First-principles data

With r2SCAN+rVV10, we obtain for Tl3MnSn2Te6 [C2/m] an energy above the convex hull of 28 meV per atom, an atomization energy per atom of 3.04 eV atom⁻¹, a total density of states (TDOS) at EF of 0.51 per eV per atom, a γ_band of 14.4 mJ/(mol K²), a density ρ of 7.49 g/cm^3 and a ΔHf (incl. SOC) of -0.309 eV atom⁻¹.
With PBEsol+DMFT, we obtain for Au1 Ni3 O1 [Pm-3m] a linear specific heat coefficient γ of 31.070 mJ/(mol K²).
With r2SCAN meta-GGA, we obtain for Ir1 Mg1 Ni1 Zn1 [F-43m] an energy above the convex hull of 82 meV per atom, an atomization energy per atom of 3.99 eV atom⁻¹, a total density of states (TDOS) at EF of 0.38 per eV per atom, a γ_band of 3.56 mJ/(mol K²), a density ρ of 10.61 g/cm^3 and a ΔHf (incl. SOC) of -0.233 eV atom⁻¹.
With r2SCAN meta-GGA, we obtain for Ba1 O12 Sr3 Zr4 [Pm] a constant-volume heat capacity at 50 K of 82 J/(mol K), a constant-volume heat capacity at 100 K of 202 J/(mol K), a constant-volume heat capacity at 200 K of 346 J/(mol K), a constant-volume heat capacity at 298 K of 412 J/(mol K), a constant-volume heat capacity at 600 K of 472 J/(mol K) and a constant-volume heat capacity at 1000 K of 488 J/(mol K).
Calculations on Ir2 Ti2 Y1 [Fmmm] with PBEsol+DMFT yield a linear specific heat coefficient γ of 12.960 mJ/(mol K²).
With r2SCAN, harmonic, at constant volume, we obtain for α-ZnP2O6 [C2/c] a CV(298 K) from r2SCAN harmonic phonons of 142.2 J/(mol K).
Calculations on the (110) surface of Al1 Co1 Ir1 Mg1 [F-43m] (8.4 Å thick layer) with PBEsol+DMFT yield a linear specific heat coefficient γ of 29.176 mJ/(mol K²).
Calculations on Mg4Co7As6 [Im-3m] with r2SCAN meta-GGA yield an energy above the convex hull of 78 meV per atom, an atomization energy per atom of 3.68 eV atom⁻¹, a total density of states (TDOS) at EF of 0.26 per eV per atom, a γ_band of 10.4 mJ/(mol K²) and a density ρ of 6.91 g/cm^3.
Calculations on Co3 Ru1 [P63/mmc] with r2SCAN meta-GGA yield an energy above the convex hull of 173 meV per atom, an atomization energy per atom of 4.95 eV atom⁻¹, a total density of states (TDOS) at EF of 1.08 per eV per atom, a γ_band of 10.16 mJ/(mol K²) and a density ρ of 9.92 g/cm^3.
With PBEsol+DMFT, we obtain for Ni6 Sb1 Ta1 [Cmmm] a linear specific heat coefficient γ of 12.336 mJ/(mol K²).
Calculations on Ru2Ir3 [P21/m] with r2SCAN meta-GGA yield an energy above the convex hull of 29 meV per atom, an atomization energy per atom of 6.81 eV atom⁻¹, a total density of states (TDOS) at EF of 0.97 per eV per atom, a γ_band of 11.40 mJ/(mol K²), a density ρ of 18.57 g/cm^3 and a ΔHf (incl. SOC) of -0.023 eV atom⁻¹.
With r2SCAN+rVV10, we obtain for B1 Cs2 H4 [P21/m] an energy above the convex hull of 28 meV per atom, an atomization energy per atom of 2.84 eV atom⁻¹, a total density of states (TDOS) at EF of 0.17 per eV per atom, a γ_band of 2.73 mJ/(mol K²) and a density ρ of 2.27 g/cm^3.
Calculations on crystalline AuSb2 with r2SCAN meta-GGA yield a relative volume of formation of -5.36 %, an enthalpy of formation of -17.31 kJ/mol, a reaction energy for formation from competing phases of -17.4 kJ/mol, a modulus of elasticity in tension of 79.9 GPa, a B of 81 GPa and a polycrystalline shear modulus of 30 GPa.
Calculations on Co3 La4 Mn1 O12 [P-1] with r2SCAN+U yield a constant-volume heat capacity at 50 K of 64 J/(mol K), a constant-volume heat capacity at 100 K of 174 J/(mol K), a constant-volume heat capacity at 200 K of 332 J/(mol K), a constant-volume heat capacity at 298 K of 406 J/(mol K), a constant-volume heat capacity at 600 K of 472 J/(mol K) and a constant-volume heat capacity at 1000 K of 488 J/(mol K).
With r2SCAN meta-GGA, we obtain for B1 Se4 Y5 [I4/m] an energy above the convex hull of 15 meV per atom, an atomization energy per atom of 5.47 eV atom⁻¹, a total density of states (TDOS) at EF of 0.30 per eV per atom, a γ_band of 7.2 mJ/(mol K²) and a density ρ of 5.50 g/cm^3.
With PBEsol+DMFT, we obtain for NiB [Cmcm] (-4.5% uniaxial strain along [010]) a linear specific heat coefficient γ of 1.480 mJ/(mol K²).
With PET-OMAD-S (machine-learned potential), we obtain for chalcopyrite LiGaTe2 [I-42d] a coefficient of linear expansion at room temperature averaged over the three principal axes of 16.65 ppm/°C, a Grüneisen constant γ at room temperature of 1.053, a Cp at room temperature of 94.40 J/(mol K) and a S_298.15 of 154.08 J/(mol K). Measurements on it find a linear thermal expansion coefficient of 9.8 10⁻⁶/K (chalcopyrite, 303 to 563 K, variable-temperature powder XRD).
With r2SCAN meta-GGA, we obtain for Ag2 Ca1 Ge2 [I4/mmm] a specific heat c at room temperature of 0.313 J g⁻¹ K⁻¹ and an electronic part of the specific heat of 1.0 J/(mol K).
With PBEsol+DMFT, we obtain for hexagonal close-packed Ru (under +2.25% shear between [1-100] and [0001]) a linear specific heat coefficient γ of 2.188 mJ/(mol K²). Measurements on unstrained Ru (A3, P63/mmc) find a Sommerfeld coefficient of 2.8 mJ/(mol K²).
Calculations on Cu3 Pd4 Ti2 [C2/m] with r2SCAN meta-GGA yield an energy above the convex hull of 36 meV per atom, an atomization energy per atom of 4.60 eV atom⁻¹, a total density of states (TDOS) at EF of 0.56 per eV per atom, a γ_band of 11.88 mJ/(mol K²) and a density ρ of 9.50 g/cm^3.
Calculations on Bi1 La4 Sb1 Se2 [P2/m] with r2SCAN+rVV10 yield an energy above the convex hull of 14 meV per atom, an atomization energy per atom of 5.29 eV atom⁻¹, a total density of states (TDOS) at EF of 0.45 per eV per atom, a γ_band of 8.56 mJ/(mol K²), a density ρ of 6.83 g/cm^3 and a ΔHf (incl. SOC) of -1.831 eV atom⁻¹.
Calculations on ZrTe2 [P21/m] with r2SCAN meta-GGA yield a lowest zone-centre optic mode frequency (negative when imaginary) of 66.78 cm^-1, a coefficient of linear expansion at room temperature averaged over the three principal axes of 10.23 ppm/°C, a Grüneisen constant γ at room temperature of 1.117, a Cp at room temperature of 73.38 J/(mol K) and a S_298.15 of 124.47 J/(mol K). In the lab, ZrTe2 (P-3m1) shows a heat capacity of 74.1 J/(mol K) (298.15 K, low-temperature calorimetry) and a standard entropy of 124.2 J/(mol K) (298.15 K, low-temperature calorimetry).
With r2SCAN+U+rVV10, we obtain for Br8 Cu2 Ni1 Rb3 [P21/m] an energy above the convex hull of 58 meV per atom, a total density of states (TDOS) at EF of 0.30 per eV per atom, a γ_band of 9.9 mJ/(mol K²) and a density ρ of 4.20 g/cm^3.
With r2SCAN meta-GGA, we obtain for Ag1 Ca1 In6 [P4/mmm] an energy above the convex hull of 44 meV per atom, an atomization energy per atom of 2.62 eV atom⁻¹, a total density of states (TDOS) at EF of 0.33 per eV per atom, a γ_band of 6.16 mJ/(mol K²) and a density ρ of 6.54 g/cm^3.
With r2SCAN meta-GGA, we obtain for La2Ni3In5 [Cmc21] an energy above the convex hull of 43 meV per atom, an atomization energy per atom of 3.82 eV atom⁻¹, a total density of states (TDOS) at EF of 0.62 per eV per atom, a γ_band of 14.7 mJ/(mol K²) and a density ρ of 8.02 g/cm^3.
Calculations on Bi1 Ni2 O10 Sr5 [I4/mmm] with r2SCAN+U yield an energy above the convex hull of 66 meV per atom, a total density of states (TDOS) at EF of 0.15 per eV per atom, a γ_band of 6.3 mJ/(mol K²), a density ρ of 6.16 g/cm^3 and a ΔHf (incl. SOC) of -2.190 eV atom⁻¹.
With r2SCAN meta-GGA, we obtain for Ga3 Pd12 V1 [P4/mmm] an energy above the convex hull of 31 meV per atom, an atomization energy per atom of 4.32 eV atom⁻¹, a total density of states (TDOS) at EF of 0.74 per eV per atom, a γ_band of 27.8 mJ/(mol K²) and a density ρ of 10.92 g/cm^3.
With r2SCAN meta-GGA, we obtain for In2 Pd2 Rh1 Sn1 Y3 [Amm2] an energy above the convex hull of 6 meV per atom, an atomization energy per atom of 4.70 eV atom⁻¹, a total density of states (TDOS) at EF of 0.71 per eV per atom, a γ_band of 15.12 mJ/(mol K²), a density ρ of 7.98 g/cm^3 and a ΔHf (incl. SOC) of -0.913 eV atom⁻¹.
With r2SCAN meta-GGA, we obtain for Ag6 F8 Mg1 [R-3] a vib. entropy (50 K) of 86 J/(mol K), a vib. entropy (100 K) of 210 J/(mol K), a vib. entropy (200 K) of 400 J/(mol K), a vib. entropy (298 K) of 532 J/(mol K), a vib. entropy (600 K) of 783 J/(mol K) and a vib. entropy (1000 K) of 970 J/(mol K).
Calculations on Na2Er2B2TeO10 [P21/c] with r2SCAN meta-GGA yield a constant-volume heat capacity at 50 K of 48 J/(mol K), a constant-volume heat capacity at 100 K of 129 J/(mol K), a constant-volume heat capacity at 200 K of 236 J/(mol K), a constant-volume heat capacity at 298 K of 296 J/(mol K), a constant-volume heat capacity at 600 K of 374 J/(mol K) and a constant-volume heat capacity at 1000 K of 403 J/(mol K).
With r2SCAN+rVV10, harmonic, at constant volume, we obtain for Ag1 S1 Sb1 Te1 [Pnma] a CV(298 K) from r2SCAN harmonic phonons of 95.6 J/(mol K).
With r2SCAN meta-GGA, we obtain for LaFe4B4 [P42/n] an energy above the convex hull of 69 meV per atom, an atomization energy per atom of 5.54 eV atom⁻¹, a total density of states (TDOS) at EF of 0.47 per eV per atom, a γ_band of 9.99 mJ/(mol K²) and a density ρ of 6.75 g/cm^3.